When (H₃O)UVO₆ (P2₁/c, monoclinic) is calculated with r²SCAN+rVV10, the static dielectric constant is 13.
We ran GGA-PBEsol on GaB₂N₂P (I4̄m2, tetragonal) (remark: doubtful) and found that its static dielectric constant is 12.
We ran HSE on K2TiO3 (Cmcm) and found that its static dielectric constant is 15.
We ran GGA-PBEsol on lithium zinc phosphide (F4̄3m, cubic) and found that its static dielectric constant is 15. When LiZnP (F-43m) is measured, the static permittivity is 9.6 (zincblende).
When Li₄Zn₄AsP₃ (P4̄3m, cubic) is calculated with GGA-PBEsol (remark: doubtful), the static dielectric constant is 16.
When Sr₂HfZrO₆ (P4/mcc, tetragonal) is calculated with GGA-PBEsol, the static dielectric constant is 42.
When GeSiO4 (F-43m) is calculated with GGA-PBE, the static dielectric constant is 4.
We ran GGA-PBE on vacancy-ordered double perovskite rubidium hexabromoplatinate (Fm3̄m, cubic) (constrained to the K₂PtBr₆ lattice) (remark: doubtful) and found that its static dielectric constant is 7.
When HfSnO₄ (Pmma, orthorhombic) is calculated with r²SCAN, the static dielectric constant is 6.
We ran r²SCAN on MgSnP₂ (P4̄m2, tetragonal) and found that its static dielectric constant is 11.
We ran GGA-PBEsol on ZrSiC₂ (P6₃mc, hexagonal) (biaxially strained by +3% in the (0001) plane, cell otherwise fixed) (remark: doubtful) and found that its static dielectric constant is 19.
When perovskite potassium magnesium fluoride (Pm3̄m, cubic) ((001) plane strained biaxially by +1%) is calculated with GGA-PBEsol, the static dielectric constant is 7. Measurements on unstrained KMgF3 (Pm-3m) find a static permittivity of 5.39 (single crystal, infrared reflectivity at room temperature).